{"compound": "hexagonal Mo4Al3 intermetallic", "space_group": "P6/mmm", "method": "TM", "enthalpy of formation [eV/atom]": -0.1}
{"compound": "Ca2ZnGa", "space_group": "Amm2", "method": "DFT (r2SCAN)", "enthalpy of formation [eV/atom]": -0.4}
{"compound": "monoclinic rubidium thallium cadmium selenide (RbTlCdSe3)", "space_group": "Cc", "method": "r2SCAN+rVV10", "enthalpy of formation [eV/atom]": -0.8}
{"compound": "trigonal europium niobium oxide (Eu5Nb4O15)", "space_group": "P-3m1", "method": "DFT (r2SCAN)", "enthalpy of formation [eV/atom]": -3.2}
{"compound": "monoclinic Cu5Se2S2", "space_group": "Cm", "method": "DFT (r2SCAN)", "enthalpy of formation [eV/atom]": -0.2}
{"compound": "Ni2Pd4Ge3", "space_group": "Amm2", "method": "SOGGA", "enthalpy of formation [eV/atom]": -0.5}
{"compound": "hexagonal cesium sulfide (Cs2S)", "space_group": "P63/mmc", "method": "r2SCAN+rVV10", "enthalpy of formation [eV/atom]": -1.2, "experiment": "Cs2S (Pnma): formation enthalpy -360 kJ/mol (298 K)"}
{"compound": "triclinic aluminum tin oxide (Al2Sn4O11)", "space_group": "P-1", "method": "r2SCAN+rVV10", "enthalpy of formation [eV/atom]": -2.2}
{"compound": "tetragonal barium cadmium hydride (Ba2CdH6)", "space_group": "I4/mmm", "method": "SevenNet-l3i5 (machine-learned potential)", "enthalpy of formation [eV/atom]": -0.3}
{"compound": "monoclinic lutetium aluminum telluride (LuAlTe3)", "space_group": "C2/m", "method": "HSE06+D3", "enthalpy of formation [eV/atom]": -0.9}
{"compound": "triclinic rubidium barium iron bromide (RbBaFe2Br8)", "space_group": "P-1", "method": "r2SCAN+U+rVV10", "enthalpy of formation [eV/atom]": -1.3}
{"compound": "SmOsGe3", "space_group": "I4mm", "method": "PET-OMat-S (machine-learned potential)", "enthalpy of formation [eV/atom]": -0.4}
{"compound": "tetragonal Ti3Cu intermetallic", "space_group": "P4/mmm", "method": "DFT-PBEsol", "enthalpy of formation [eV/atom]": -0.1}
{"compound": "triclinic molybdenum osmium silicide (Mo11OsSi24)", "space_group": "P1", "method": "DFT (r2SCAN)", "enthalpy of formation [eV/atom]": -0.4}
{"compound": "tetragonal PtCu2Al intermetallic", "space_group": "P4/mmm", "method": "DFT (LDA)", "enthalpy of formation [eV/atom]": -0.5}
{"compound": "Bi3(TeO6)(BO3)", "space_group": "P63", "method": "DFT (r2SCAN)", "enthalpy of formation [eV/atom]": -1.6}
{"compound": "K6Au2IBr3", "space_group": "C2", "method": "WC", "remark": "doubtful: it includes the strain energy of another functional's geometry", "enthalpy of formation [eV/atom]": -1.2}
{"compound": "rhombohedral Sr2La3CoFe4O15", "space_group": "R3m", "method": "r2SCAN+U", "enthalpy of formation [eV/atom]": -2.5}
{"compound": "Ti2S3", "space_group": "P21/m", "method": "DFT (r2SCAN)", "enthalpy of formation [eV/atom]": -1.6}
{"compound": "tetragonal BaCaLa intermetallic", "space_group": "P4/nmm", "method": "hybrid DFT (HSE06)", "remark": "doubtful: it includes the strain energy of another functional's geometry", "enthalpy of formation [eV/atom]": 0.1}
{"compound": "hexagonal rhenium telluride (ReTe2)", "space_group": "P63/mmc", "method": "rev-vdW-DF2", "enthalpy of formation [eV/atom]": 0.2}
{"compound": "rhombohedral CsBiSeTe", "space_group": "R3m", "method": "DFT (LDA)", "enthalpy of formation [eV/atom]": -0.7}
{"compound": "monoclinic lead silicide (Pb5Si3)", "space_group": "Cm", "method": "WC", "enthalpy of formation [eV/atom]": 0.4}
{"compound": "orthorhombic potassium aluminum sulfide (KAlS3)", "space_group": "Cmc21", "method": "DFT-PBEsol", "enthalpy of formation [eV/atom]": -0.8}
{"compound": "trigonal magnesium cadmium oxide (MgCd7O8)", "space_group": "P3m1", "method": "hybrid DFT (HSE06)", "enthalpy of formation [eV/atom]": -1.2}
{"compound": "NaLiZn4In2Te8", "space_group": "P-42m", "method": "hybrid DFT (HSE06)", "enthalpy of formation [eV/atom]": -0.7}
{"compound": "RbCaPSe4", "space_group": "P21/m", "method": "r2SCAN+rVV10", "enthalpy of formation [eV/atom]": -1.1}
{"compound": "trigonal strontium calcium silver phosphide (SrCaAg2P2)", "space_group": "P-3m1", "method": "DFT (LDA)", "enthalpy of formation [eV/atom]": -0.9}
{"compound": "rocksalt MnO", "space_group": "Fm-3m", "method": "r2SCAN+rVV10", "enthalpy of formation [eV/atom]": -1.9, "experiment": "formation enthalpy -385 kJ/mol, or -1.995 eV/atom (298 K)"}
{"compound": "tetragonal TiRuRhAl intermetallic", "space_group": "P4mm", "method": "DFT-PBEsol", "enthalpy of formation [eV/atom]": -0.9}
{"compound": "orthorhombic ZrFe2Cu intermetallic", "space_group": "Cmcm", "method": "DFT (r2SCAN)", "enthalpy of formation [eV/atom]": 0.0}
{"compound": "tetragonal gallium titanium nitride (GaTi8N4)", "space_group": "I4/m", "method": "DFT (r2SCAN)", "enthalpy of formation [eV/atom]": -1.4}